crystal & symmetry & case & functional & estimated Ce³⁺ 5d–4f photoluminescence (PL) energy [eV] \\
\hline
X1-lanthanum oxyorthosilicate & - & - & an estimate of Ce³⁺'s light (r²SCAN+U ΔSCF and a learned potential's force constants, scaled to measurement) & 3.28 \\
La₃AlO₆ & Cmc2₁ & - & an estimate of Ce³⁺'s light (r²SCAN+U ΔSCF and a learned potential's force constants, scaled to measurement) & 2.52 \\
Na₁₁La₃H₈O₆ & Cmmm & site: La1 & an estimate of Ce³⁺'s light (r²SCAN+U ΔSCF and a learned potential's force constants, scaled to measurement) & 2.04 \\
KBa2O(PO4) & I4/mcm & - & an estimate of Ce³⁺'s light (r²SCAN+U ΔSCF and a learned potential's force constants, scaled to measurement) & 2.06 \\